- (100)-oriented lithium aluminum telluride surface (Pna2₁): DFT-r2SCAN surface formation energy 0.4 J m⁻²
- Nb₂Li₈O₉ (P-1), point defect Mg_Li, Wyckoff 2i, at 0.29 0.63 0.05 in direct coordinates: r2SCAN with HSE06 band edges (remark: further charges may be stable) E(+/0) - E_VBM 4.12 eV, E_CBM - E(+/0) 0.82 eV
- C₄H₆EuN₃O₇ (P3₂21): r2SCAN+rVV10 mean atomic volume 10 Å^3/atom [experimental value: volume 10.13 Å³/atom (293 K, diffraction)]
- AlCs₃O₃ (P2₁/c): r2SCAN+rVV10 D_calc 4.92 g/cm3, energy relative to the most stable decomposition products -5 meV atom⁻¹, cohesive energy (E_coh) 4.25 eV atom⁻¹
- Pt₃PdCa₂Sb₄ (P-4m2): DFT-r2SCAN width of the photon-energy range with hyperbolic dispersion 0.00 eV, interband ε2 averaged over 800–2500 nm 33
- AuFeF₆ (R-3), +0.8% biaxial strain parallel to (10-10): DFT-r2SCAN (remark: without LO-TO splitting) highest phonon wavenumber at q = 0 (without LO–TO splitting) 511 cm^-1
- YH2 on GaAs(001): r2SCAN with HSE06 band edges (remark: this method failed its lab check) n-type Schottky barrier height 0.30 eV, p-type Schottky barrier height 0.93 eV
- Ta₄BaO₁₁ (P6₃22): DFT-r2SCAN energy above the convex hull 12 meV atom⁻¹, cohesive energy (E_coh) 7.26 eV atom⁻¹, D_calc 8.00 g/cm3, formation energy with SOC -3.182 eV atom⁻¹
- BaSr2Ga2Si2 (Immm): DFT-r2SCAN Si 3p orbital occupancy per atom 3.6, occupied Si 3p band centre relative to EF -1.89 eV
- Ru₂RbO₈ (R-3m): DFT-r2SCAN nearest-neighbour bond length d(Ru–O) 1.70 angstrom, nearest-neighbour bond length d(Rb–O) 2.95 angstrom
- Bi₃AsSe₆ (R3m): evGW0@r2SCAN calculated band gap 0.4 eV
- CeBaI₂Br₂ (C2/c): DFT-HSE06 max abs(m) in Ce atomic spheres 1.14 μB